r²SCAN+rVV10 run on Ca4Sb3 (I-43d) finished: interband ε2 (0.5 eV) = 45, interband ε2 (0.75 eV) = 14, interband ε2 (1 eV) = 5.2, interband ε2 (1.25 eV) = 4.6, interband ε2 (1.5 eV) = 1.6, interband ε2 (2 eV) = 0.38
r2SCAN meta-GGA run on monoclinic Ba2Mo2N5 (C2/m) finished: elastic constant (C11) = 157 GPa, elastic constant (C12) = 93.4 GPa, elastic constant (C13) = 45.9 GPa, elastic constant (C22) = 191 GPa, elastic constant (C23) = 75.0 GPa, elastic constant (C33) = 122 GPa
r2SCAN meta-GGA run on tetragonal Pb2CdSSe2 (I4mm), -0.8% biaxial strain in the (001) plane finished: lattice constant a = 4.213 Å, lattice constant c = 17.75 Å, density = 7.556 g/cm³, mean distance to the nearest neighbour = 2.809 Å, shortest distance from Pb to its first shell of neighbours = 2.895 Å, longest distance from Pb to its first shell of neighbours = 3.266 Å
r²SCAN+rVV10 run on monoclinic Ta2PtSe2S4 (C2/m) finished: calculated band gap with spin-orbit coupling = 0.00 eV
r²SCAN+rVV10 run on melt-quenched amorphous S85Se10As5 (remark: a learned potential made the glass; this method failed its lab check; its conductivities tend to be low) finished: Allen-Feldman thermal conductivity at 300 K = 0.142 W/(m K), thermal diffusivity at 300 K = 0.108 mm²/s
MACE-MPA-0 (machine-learned potential) run on tetragonal Al3P2As (I-4m2) finished: formation energy = -0.58 eV/atom
GGA-PBEsol run on cobaltite (CoAsS) finished: volume = 13.9 Å³/atom; vs expt.: volume = 14.49 Å³/atom (diffraction)
r²SCAN+rVV10 run on BaZnBiAs (I4/mmm) finished: mean Bader basin volume (Ba) = 28.1 Å³, mean Bader basin volume (Zn) = 15.3 Å³, mean Bader basin volume (Bi) = 37.6 Å³, mean Bader basin volume (As) = 31.4 Å³
r2SCAN meta-GGA run on cubic ScHfCoRu (F-43m) finished: states at the Fermi level per eV per atom of its element (Sc 3d) = 0.17, states at the Fermi level per eV per atom of its element (Hf 5d) = 0.25, states at the Fermi level per eV per atom of its element (Co 3d) = 0.18, states at the Fermi level per eV per atom of its element (Ru 4d) = 0.22
r2SCAN meta-GGA run on tetragonal CaMg4Ag5 (P4/mmm) finished: colour CIELAB (L*) = 91, colour CIELAB (a*) = -1, colour CIELAB (b*) = -1, colour CIELAB (C*) = 1
PET-OMat-S (machine-learned potential) run on tetragonal In2CuMnS4 (I-42m), Re replacing Mn, 1 in 4 finished: substitution energy = 2.97 eV
r2SCAN meta-GGA run on cubic SrTcO3 finished: Neel temperature = 913 K, mean field temperature = 1220 K, Curie Weiss temperature = -1100 K, magnon bandwidth = 256 meV, fastest magnon speed = 89 km/s; vs expt.: Néel temperature = 1023 K
r2SCAN meta-GGA run on rhombohedral KLaO2 (R-3m), at 300 K finished: lattice thermal conductivity within one 100 nm grain (a) = 4.4 W/(m K), lattice thermal conductivity within one 100 nm grain (b) = 4.4 W/(m K), lattice thermal conductivity within one 100 nm grain (c) = 1.6 W/(m K)
r²SCAN+rVV10 run on monoclinic K2SrMgCl6 (P21/c) finished: energy above hull = 29 meV/atom, cohesive energy = 3.81 eV/atom, density = 2.46 g/cm³
r2SCAN meta-GGA run on K3Gd(BH4)6 (P21/c) finished: electrons per atom (filled shells, K 3p) = 6.0, band centre from the valence band top (filled shells, K 3p) = -11.24 eV, electrons per atom (filled shells, Gd 5d) = 1.5, band centre from the valence band top (filled shells, Gd 5d) = -2.42 eV, electrons per atom (filled shells, Gd 4f) = 7.1, band centre from the valence band top (filled shells, Gd 4f) = -2.83 eV
r2SCAN meta-GGA run on tetragonal LiRuTeO6 (P42nm) finished: energy above hull = 2 meV/atom, cohesive energy = 4.28 eV/atom, density = 5.78 g/cm³, formation energy with spin-orbit coupling = -1.252 eV/atom
r2SCAN meta-GGA run on tetragonal LaSc2Pt2 (I4/mmm) finished: absorption of a small sphere in water (400 to 700 nm) = 24 μm²/μm³, absorption of a small sphere in water (700 to 1350 nm) = 5.5 μm²/μm³
r²SCAN+U run on monoclinic Ba2VOF6 (Cc) finished: gap slope with pressure = -21.4 meV/GPa, calculated gap slope with log volume = 1.33 eV, calculated least direct gap slope with log volume = 1.28 eV, log moment slope with log volume = 0.15, hydrostatic bulk modulus = 62.4 GPa
r2SCAN meta-GGA run on monoclinic Ti5MoN6 (C2/m), Sc as a dilute alloying solute (remark: it replaces Mo) finished: heat of solution at saturation = -0.26 eV, change of volume = 2.4 Å³ per solute atom
r2SCAN meta-GGA run on Ca3CuIrO6 (C2/c) finished: rms displacement at 298 K (Ir, a) = 0.059 Å, rms displacement at 298 K (Ir, b) = 0.061 Å, rms displacement at 298 K (Ir, c) = 0.055 Å, rms displacement at 298 K (O, a) = 0.088 Å, rms displacement at 298 K (O, b) = 0.102 Å, rms displacement at 298 K (O, c) = 0.082 Å
r²SCAN with HSE06 band edges run on monoclinic BaTi2F10 (C2/c), La replacing Ba (remark: further charges may be stable; Its formation energy is below zero at every Fermi level, so either the crystal takes up this defect in bulk, or a competing phase that would limit it isn't listed) finished: zero phonon line (hole capture at charge 0) = 4.49 eV, relaxation energy (hole capture at charge 0) = 1.31 eV, mean phonon energy (hole capture at charge 0) = 65 meV, lower bound on the Huang Rhys factor (hole capture at charge 0) = 20.2, classical barrier to nonradiative capture (hole capture at charge 0) = 1.94 eV, emission peak if radiative (hole capture at charge 0) = 3.18 eV
MS-PBEl run on TiMn2Fe5 (I4/mmm) (remark: doubtful) finished: net magnetic moment = 0.57 μB/atom
HSE06 hybrid DFT run on YAgAl4Ge2 (R-3m), (10-10) surface, 4.9 Å film finished: work function = 4.66 eV
r2SCAN meta-GGA run on a-Ni67Ir22Ta11 (remark: a learned potential made the glass; some cells are partly ordered; this method failed its lab check) finished: total thermal conductivity (600 K) = 14.6 W/(m K)